Simulation summary

PbMn2I8 (C2/m)
functional: r2SCAN+U+rVV10
nearest-neighbour Mn–I distance: 2.66 Å
smallest iodine–iodine separation d_min: 2.83 Å
nearest-neighbour Pb–I distance: 3.19 Å

NaLiTe (F-43m, #216)
functional: PBEsol
volume: 27 Å3/atom
measured: NaLiTe (Pnma): volume = 25.07 Å³/atom (diffraction)